Computed values

LDA gives V2ZrS3Se3 [P3m1] an electronic DOS in a window of about ±0.2 eV centered on the Fermi energy of 0.483 states/eV per atom, a spin polarization near E_F of 28.67 % and a highest spin moment of any atom of 1.001 μ_B.
r2SCAN with HSE06 band edges predicts that a substitutional nitrogen impurity at the sulfur site (N_{S}) in InMg2AgS4 [I-42m] has an unpaired electron count at charge +2 of 1, an unpaired electron count at charge +1 of 0.00, an unpaired electron count at charge 0 of 1 and an unpaired electron count at charge -1 of 0.00.
r2SCAN+rVV10 gives ScCs2I5 [I4mm] a hole effective mass in the ab plane of 1.2 mₑ and a m_h* (∥ c) of 2.5 mₑ.
r2SCAN+rVV10 predicts that a cubic Sc2O3 (110)/cubic HfO2 (110) stack has an interface separation energy of 3.30 J/m2, a smallest cross-interface atomic separation of 2.04 Å and an interface dipole barrier of -0.369 eV.
As measured, InSbSe3 (Pnma) has a band gap of 0.92 eV (optical measurement). HSE06+D3(BJ) gives InSbSe3 [P3m1] a computed direct gap E_g,dir of 0.893 eV and a hole effective mass m_h* harmonically averaged over directions of 0.526 mₑ.
QSGW gives CsSbS2 [P2_1/c] (geometry: r2SCAN-rVV10) a computed smallest direct band-gap energy E_g,dir of 3.76 eV.
r2SCAN+rVV10 predicts that Ga2Se3 [P21/c] has a first-neighbor distance r(Ga–Se) of 2.34 Å.
r2SCAN, with independent particles gives Zn2Tm5Te2 [Cmce] a film k at 365 nm of 1.42 and a refractive index n of the film at 365 nm of 2.48.
r2SCAN+rVV10 gives Cs3Ac3ThSe8 [R-3m] (at 600 K) a third-order anharmonic force in classically sampled thermal configurations as a percent of the harmonic force of 30, a four-phonon scattering as a percentage of all scattering of heat-carrying phonons of 14 and a 100 × κ_C/(κ_P + κ_C) of 22.
r2SCAN+U predicts that LiCoAlF6 [P42nm] has a total magnetic moment per atom of 0.00 μB/atom.
r²SCAN gives a substitutional indium impurity at the hafnium site next to a substitutional lutetium impurity at the hafnium site (In_{Hf}–Lu_{Hf}) in monoclinic HfO2 (remark: the host may rearrange around In_Hf–Lu_Hf(0)) a metastable acceptor ionization energy (0/-) of 0.59 eV.
r²SCAN gives ordered TiGe0.25Si0.75 [P2_1/m] an ε″ (interband, 3 eV) of 12 and an ε″ (interband, 5 eV) of 12.